Q: What does PET-OMat, quasi-harmonic to first order (on a structure that the potential relaxed and DFT didn't) give for ThC in Fm-3m?
A: The direction-averaged linear CTE at 300 K (MLIP) is 9.8 ppm/K, the average linear CTE (300–1000 K, MLIP) is 10.2 ppm/K, the average Grüneisen parameter at 300 K from a machine-learning potential is 1.94, the a-axis CTE at 300 K (MLIP) is 9.8 ppm/K, the linear thermal expansion coefficient along the b axis at 300 K from a machine-learned potential is 9.8 ppm/K and the thermal expansion coefficient along the c axis at 300 K from a machine-learned potential is 9.8 ppm/K.
When it is measured, the linear thermal expansion coefficient is 6.48 10⁻⁶/K (rock salt), the linear thermal expansion coefficient is 6.53 10⁻⁶/K (298 K) and the linear thermal expansion coefficient is 6.53 10⁻⁶/K (295 to 1173 K, lattice parameter against temperature).

Q: What does a learned potential, quasi-harmonic to first order, on a structure that the potential relaxed and DFT didn't give for Ir₅Zn₂SiB₂ in P4/mbm?
A: The direction-averaged linear CTE at 300 K (MLIP) is 8.0 ppm/K, the average linear CTE (300–1000 K, MLIP) is 8.7 ppm/K, the average Grüneisen parameter at 300 K from a machine-learning potential is 2.23, the thermal pressure coefficient at 300 K from a machine-learning potential is 6.53 MPa/K, the a-axis CTE at 300 K (MLIP) is 7.9 ppm/K and the linear thermal expansion coefficient along the b axis at 300 K from a machine-learned potential is 7.9 ppm/K.

Q: What does a learned potential, quasi-harmonic to first order, on a structure that the potential relaxed and DFT didn't give for Cu₄HgP₂ in P4₂/mnm?
A: The direction-averaged linear CTE at 300 K (MLIP) is 15.0 ppm/K, the average Grüneisen parameter at 300 K from a machine-learning potential is 1.80, the thermal pressure coefficient at 300 K from a machine-learning potential is 4.84 MPa/K, the a-axis CTE at 300 K (MLIP) is 11.1 ppm/K, the linear thermal expansion coefficient along the b axis at 300 K from a machine-learned potential is 11.1 ppm/K and the thermal expansion coefficient along the c axis at 300 K from a machine-learned potential is 22.8 ppm/K.

Q: What does a learned potential, quasi-harmonic to first order, on a structure that the potential relaxed and DFT didn't give for SrRuPH in P4/nmm?
A: The direction-averaged linear CTE at 300 K (MLIP) is 8.5 ppm/K, the average linear CTE (300–1000 K, MLIP) is 10.6 ppm/K, the average Grüneisen parameter at 300 K from a machine-learning potential is 0.99, the thermal pressure coefficient at 300 K from a machine-learning potential is 1.80 MPa/K, the a-axis CTE at 300 K (MLIP) is 6.7 ppm/K and the linear thermal expansion coefficient along the b axis at 300 K from a machine-learned potential is 6.7 ppm/K.

Q: What does a learned potential, quasi-harmonic to first order, on a structure that the potential relaxed and DFT didn't give for Y₂Cd₁₄Zn₃ in R3̄m?
A: The direction-averaged linear CTE at 300 K (MLIP) is 20.6 ppm/K, the average Grüneisen parameter at 300 K from a machine-learning potential is 2.24, the thermal pressure coefficient at 300 K from a machine-learning potential is 4.41 MPa/K, the a-axis CTE at 300 K (MLIP) is 22.6 ppm/K, the linear thermal expansion coefficient along the b axis at 300 K from a machine-learned potential is 22.6 ppm/K and the thermal expansion coefficient along the c axis at 300 K from a machine-learned potential is 16.7 ppm/K.

Q: What does PET-OMat, quasi-harmonic to first order, on a structure that the potential relaxed and DFT didn't give for YbAuCd in P6̄2m?
A: The direction-averaged linear CTE at 300 K (MLIP) is 13.2 ppm/K, the a-axis CTE at 300 K (MLIP) is 18.2 ppm/K, the linear thermal expansion coefficient along the b axis at 300 K from a machine-learned potential is 18.2 ppm/K and the thermal expansion coefficient along the c axis at 300 K from a machine-learned potential is 3.3 ppm/K.

Task: estimate the PET-OMat, quasi-harmonic to first order (on a structure that the potential relaxed and DFT didn't) result for ThRe₂Si₂ in Imma.
Answer: direction-averaged linear CTE at 300 K (MLIP) 6.5 ppm/K, average linear CTE (300–1000 K, MLIP) 7.0 ppm/K, average Grüneisen parameter at 300 K from a machine-learning potential 1.47, a-axis CTE at 300 K (MLIP) 5.7 ppm/K, linear thermal expansion coefficient along the b axis at 300 K from a machine-learned potential 6.6 ppm/K and thermal expansion coefficient along the c axis at 300 K from a machine-learned potential 7.4 ppm/K

Q: What does a learned potential, quasi-harmonic to first order, on a structure that the potential relaxed and DFT didn't give for BaZn₂Ge₂O₇ in Cmcm?
A: The direction-averaged linear CTE at 300 K (MLIP) is 1.1 ppm/K, the average linear CTE (300–1000 K, MLIP) is 2.3 ppm/K, the average Grüneisen parameter at 300 K from a machine-learning potential is 0.14, the thermal pressure coefficient at 300 K from a machine-learning potential is 0.30 MPa/K, the a-axis CTE at 300 K (MLIP) is 6.2 ppm/K and the linear thermal expansion coefficient along the b axis at 300 K from a machine-learned potential is -15.7 ppm/K.

Task: estimate the PET-MAD, quasi-harmonic to first order, on a structure that the potential relaxed and DFT didn't result for PbLa4I5 in C2/m.
Answer: direction-averaged linear CTE at 300 K (MLIP) 11.0 ppm/K, average linear CTE (300–1000 K, MLIP) 11.2 ppm/K, average Grüneisen parameter at 300 K from a machine-learning potential 0.71 and thermal pressure coefficient at 300 K from a machine-learning potential 0.70 MPa/K

Q: What does PET-OMAD, quasi-harmonic to first order, on a structure that the potential relaxed and DFT didn't give for NbRuSb in F4̄3m?
A: The direction-averaged linear CTE at 300 K (MLIP) is 8.0 ppm/K, the average linear CTE (300–1000 K, MLIP) is 8.4 ppm/K, the average Grüneisen parameter at 300 K from a machine-learning potential is 1.96, the thermal pressure coefficient at 300 K from a machine-learning potential is 3.97 MPa/K, the a-axis CTE at 300 K (MLIP) is 8.0 ppm/K and the linear thermal expansion coefficient along the b axis at 300 K from a machine-learned potential is 8.0 ppm/K.

Q: What does a learned potential, quasi-harmonic to first order, on a structure that the potential relaxed and DFT didn't give for Ba₂Ag₃Ge₅ in P4̄m2?
A: The direction-averaged linear CTE at 300 K (MLIP) is 17.0 ppm/K, the average Grüneisen parameter at 300 K from a machine-learning potential is 1.81, the thermal pressure coefficient at 300 K from a machine-learning potential is 3.23 MPa/K, the a-axis CTE at 300 K (MLIP) is 20.3 ppm/K, the linear thermal expansion coefficient along the b axis at 300 K from a machine-learned potential is 20.3 ppm/K and the thermal expansion coefficient along the c axis at 300 K from a machine-learned potential is 10.5 ppm/K.

Task: estimate the PET-OMAD, quasi-harmonic to first order (on a structure that the potential relaxed and DFT didn't) result for ScZrN₂ in P4/mmm.
Answer: direction-averaged linear CTE at 300 K (MLIP) 5.7 ppm/K, average linear CTE (300–1000 K, MLIP) 6.8 ppm/K, a-axis CTE at 300 K (MLIP) 5.9 ppm/K, linear thermal expansion coefficient along the b axis at 300 K from a machine-learned potential 5.9 ppm/K and thermal expansion coefficient along the c axis at 300 K from a machine-learned potential 5.3 ppm/K

Task: estimate the a learned potential, quasi-harmonic to first order, on a structure that the potential relaxed and DFT didn't result for Mg₂Ir₃Si in P6₃/mmc.
Answer: direction-averaged linear CTE at 300 K (MLIP) 10.9 ppm/K, average linear CTE (300–1000 K, MLIP) 11.4 ppm/K, average Grüneisen parameter at 300 K from a machine-learning potential 2.45, thermal pressure coefficient at 300 K from a machine-learning potential 6.16 MPa/K, a-axis CTE at 300 K (MLIP) 13.7 ppm/K and linear thermal expansion coefficient along the b axis at 300 K from a machine-learned potential 13.7 ppm/K

Q: What does PET-OMAD, quasi-harmonic to first order (on a structure that the potential relaxed and DFT didn't) give for LiNO3 in R-3c?
A: The direction-averaged linear CTE at 300 K (MLIP) is 38.5 ppm/K, the average Grüneisen parameter at 300 K from a machine-learning potential is 1.60, the a-axis CTE at 300 K (MLIP) is 33.5 ppm/K, the linear thermal expansion coefficient along the b axis at 300 K from a machine-learned potential is 33.5 ppm/K and the thermal expansion coefficient along the c axis at 300 K from a machine-learned potential is 48.5 ppm/K.

Task: estimate the a learned potential, quasi-harmonic to first order, on a structure that the potential relaxed and DFT didn't result for DyPd₂Cd in Fm3̄m.
Answer: direction-averaged linear CTE at 300 K (MLIP) 14.6 ppm/K, average linear CTE (300–1000 K, MLIP) 14.9 ppm/K, average Grüneisen parameter at 300 K from a machine-learning potential 2.23, thermal pressure coefficient at 300 K from a machine-learning potential 4.83 MPa/K, a-axis CTE at 300 K (MLIP) 14.6 ppm/K and linear thermal expansion coefficient along the b axis at 300 K from a machine-learned potential 14.6 ppm/K

Q: What does PET-OMAD, quasi-harmonic to first order (on a structure that the potential relaxed and DFT didn't) give for MgAlHf₂N₄ in I4̄m2?
A: The direction-averaged linear CTE at 300 K (MLIP) is 5.3 ppm/K, the average linear CTE (300–1000 K, MLIP) is 6.4 ppm/K, the average Grüneisen parameter at 300 K from a machine-learning potential is 1.29, the a-axis CTE at 300 K (MLIP) is 5.6 ppm/K, the linear thermal expansion coefficient along the b axis at 300 K from a machine-learned potential is 5.6 ppm/K and the thermal expansion coefficient along the c axis at 300 K from a machine-learned potential is 4.6 ppm/K.